GGA-PBEsol predicts that AuCuHgSnS4 (I-4, no. 82) (remark: without LO-TO splitting) has a highest phonon wavenumber at q = 0 (without LO–TO splitting) of 320 cm^-1.
SevenNet-0 (machine-learned potential) gives FeNi2Se4 (iron nickel selenide) (C2/m, no. 12) (remark: without LO-TO splitting) a highest phonon wavenumber at q = 0 (without LO–TO splitting) of 202 cm^-1.
r²SCAN gives Bi2Ta3S6 (bismuth tantalum sulfide) (P63/mcm, no. 193) (remark: without LO-TO splitting) a highest phonon wavenumber at q = 0 (without LO–TO splitting) of 397 cm^-1.
r²SCAN gives Y3InO6 (yttrium indium oxide) (R-3, no. 148) (remark: without LO-TO splitting) a highest phonon wavenumber at q = 0 (without LO–TO splitting) of 614 cm^-1.
r²SCAN predicts that SnCSi (Imm2, no. 44) (remark: without LO-TO splitting) has a highest phonon wavenumber at q = 0 (without LO–TO splitting) of 614 cm^-1.
rVV10 predicts that β-GaTe (remark: without LO-TO splitting) has a highest phonon wavenumber at q = 0 (without LO–TO splitting) of 265 cm^-1. Experimentally, GaTe (P63/mmc) has a highest zone-centre phonon of 287.1 cm⁻¹ (film, micro-Raman).
MACE-MPA-0 (machine-learned potential) gives Nb3Ir (Pm-3n) (+1% biaxial strain in the (001) plane) (remark: without LO-TO splitting) a highest phonon wavenumber at q = 0 (without LO–TO splitting) of 232 cm^-1.
r²SCAN predicts that CsK2RbAu2P2 (Pm, no. 6) ((001)-plane biaxial strain: +2%) (remark: without LO-TO splitting) has a highest phonon wavenumber at q = 0 (without LO–TO splitting) of 303 cm^-1.
r²SCAN predicts that WAs2 (tungsten arsenide) (C2/m, no. 12) ((001)-plane biaxial strain: +1%) (remark: without LO-TO splitting) has a highest phonon wavenumber at q = 0 (without LO–TO splitting) of 279 cm^-1.
PET-OMat-S (machine-learned potential) gives La2NiZn intermetallic (Amm2, no. 38) ((001)-plane biaxial strain: +3%) (remark: without LO-TO splitting) a highest phonon wavenumber at q = 0 (without LO–TO splitting) of 154 cm^-1.
r²SCAN predicts that AlZr3N2 (aluminum zirconium nitride) (P63/mmc, no. 194) (remark: without LO-TO splitting) has a highest phonon wavenumber at q = 0 (without LO–TO splitting) of 500 cm^-1.
SevenNet-l3i5+D3(BJ) (machine-learned potential) predicts that ScAuO (scandium gold oxide) (P4/nmm, no. 129) (remark: doubtful: it relaxed to a cell whose proportions differ from the given one's by over 8%; without LO-TO splitting) has a highest phonon wavenumber at q = 0 (without LO–TO splitting) of 544 cm^-1.
r²SCAN predicts that SrRuTeO6 (P312, no. 149) (remark: without LO-TO splitting) has a highest phonon wavenumber at q = 0 (without LO–TO splitting) of 672 cm^-1.
r²SCAN gives Mg2In2O5 (magnesium indium oxide) (R3m, no. 160) (uniaxially strained by +1.5% along [0001]) (remark: without LO-TO splitting) a highest phonon wavenumber at q = 0 (without LO–TO splitting) of 693 cm^-1.
PBE0 predicts that CaFe2O4-type BaLa2O4 (remark: without LO-TO splitting) has a highest phonon wavenumber at q = 0 (without LO–TO splitting) of 548 cm^-1.
PET-OMat-S (machine-learned potential) predicts that BaSr2In3 intermetallic (P4/mmm, no. 123) (remark: doubtful: it relaxed to a cell whose proportions differ from the given one's by over 8%; without LO-TO splitting) has a highest phonon wavenumber at q = 0 (without LO–TO splitting) of 101 cm^-1.
PET-MAD-S 1.6+D3(BJ) (machine-learned potential) gives Sn4GeS4Se6 (Cm, no. 8) (remark: without LO-TO splitting) a highest phonon wavenumber at q = 0 (without LO–TO splitting) of 323 cm^-1.
r2SCAN+D3(BJ) gives TaTiMoS6 (tantalum titanium molybdenum sulfide) (P3m1, no. 156) (remark: without LO-TO splitting) a highest phonon wavenumber at q = 0 (without LO–TO splitting) of 449 cm^-1.
r²SCAN gives LiNbO3-type ZnSnO3 (uniaxially strained by +1.5% along [1-100]) (remark: without LO-TO splitting) a highest phonon wavenumber at q = 0 (without LO–TO splitting) of 695 cm^-1.
r²SCAN gives Al3PSb2 (I-4m2) (-1% biaxial strain in the (110) plane) (remark: without LO-TO splitting) a highest phonon wavenumber at q = 0 (without LO–TO splitting) of 391 cm^-1.
MACE-MPA-0 (machine-learned potential) gives Al2PSb (R3m) (remark: without LO-TO splitting) a highest phonon wavenumber at q = 0 (without LO–TO splitting) of 416 cm^-1.
GGA-PBEsol gives KY2F7 (potassium yttrium fluoride) (Cmmm, no. 65) (at the lattice parameters of KSc2F7) (remark: without LO-TO splitting) a highest phonon wavenumber at q = 0 (without LO–TO splitting) of 645 cm^-1.
r²SCAN predicts that ZrP2O7 (Pa-3, no. 205) (remark: has imaginary modes; without LO-TO splitting) has a highest phonon wavenumber at q = 0 (without LO–TO splitting) of 1283 cm^-1.
HSE gives BaVZnF6 (P312) (remark: without LO-TO splitting) a highest phonon wavenumber at q = 0 (without LO–TO splitting) of 429 cm^-1.
AM05 predicts that SbSO (I4/mmm, no. 139) (uniaxially strained by +2% along [110]) (remark: without LO-TO splitting) has a highest phonon wavenumber at q = 0 (without LO–TO splitting) of 504 cm^-1.
r²SCAN predicts that LiN3 (C2/m) (remark: without LO-TO splitting) has a highest phonon wavenumber at q = 0 (without LO–TO splitting) of 2215 cm^-1. Experiment gives LiN3 (C2/m) a highest zone-centre phonon of 2092 cm⁻¹ (infrared-active asymmetric azide stretch).
r²SCAN predicts that Al5P3O3 (Pmm2, no. 25) (remark: without LO-TO splitting) has a highest phonon wavenumber at q = 0 (without LO–TO splitting) of 1083 cm^-1.
MACE-MPA-0 (machine-learned potential) gives SrPdCuGe2 (strontium palladium copper germanide) (I-4m2, no. 119) (remark: without LO-TO splitting) a highest phonon wavenumber at q = 0 (without LO–TO splitting) of 177 cm^-1.
r²SCAN gives GeAs2O7 (P-1, no. 2) (remark: without LO-TO splitting) a highest phonon wavenumber at q = 0 (without LO–TO splitting) of 986 cm^-1.
r²SCAN predicts that Mn23C6 (manganese carbide) (Fm-3m, no. 225) (remark: without LO-TO splitting) has a highest phonon wavenumber at q = 0 (without LO–TO splitting) of 540 cm^-1.
r²SCAN gives La2Ga2O2Se3S (Pmc21) (remark: without LO-TO splitting) a highest phonon wavenumber at q = 0 (without LO–TO splitting) of 676 cm^-1.
MACE-MPA-0 (machine-learned potential) gives MgLaScO4 (magnesium lanthanum scandium oxide) (Aem2, no. 39) (remark: without LO-TO splitting) a highest phonon wavenumber at q = 0 (without LO–TO splitting) of 598 cm^-1.